1. Sn₄S₄SeTe₃ (space group P3m1), (0001)-plane biaxial strain: +1%: rev-vdW-DF2 V/N 27.0 A^3/atom
2. KRaCl3 (space group R-3): r2SCAN+rVV10 V/N 37.1 A^3/atom
3. RhNi₃Ca₂ (space group R-3m): r2SCAN+rVV10 V/N 15.4 A^3/atom
4. UTh₂Ca₃N₆ (space group C2/m): r2SCAN V/N 16.1 A^3/atom
5. Ir₄MgSc₃ (space group R-3m): r2SCAN V/N 16.1 A^3/atom
6. MoTa₄Zr (space group Amm2): PBEsol V/N 17.8 A^3/atom
7. As2Se2S (space group R-3m): r2SCAN+rVV10 V/N 22.1 A^3/atom
8. HfP₂S₆ (space group Fdd2): r2SCAN V/N 27.7 A^3/atom
9. AgTe (space group Pnma): PBE+D3 V/N 24.7 A^3/atom [measured: volume = 25.74 Å³/atom (diffraction)]
10. Al₃CuY₂ (space group Cm): r2SCAN+SOC V/N 20.3 A^3/atom
11. K₂RbCsI₄ (space group P2/m), at 4 GPa: r2SCAN+D3(BJ)-ATM V/N 39.5 A^3/atom
12. Pa₂TlCl₈ (space group P-1): r2SCAN+rVV10 V/N 26.1 A^3/atom
13. In₃Te (space group Imm2): r2SCAN+rVV10 V/N 28.9 A^3/atom
14. C6H10N8S2 (space group C2/c): r2SCAN+rVV10 V/N 10.1 A^3/atom
15. Zn₃MgS₂Se₂ (space group R3m): HSEsol V/N 17.4 A^3/atom
16. rock-salt EuS (space group Fm-3m): r2SCAN+D4 V/N 25.0 A^3/atom [measured: volume = 26.58 Å³/atom (diffraction)]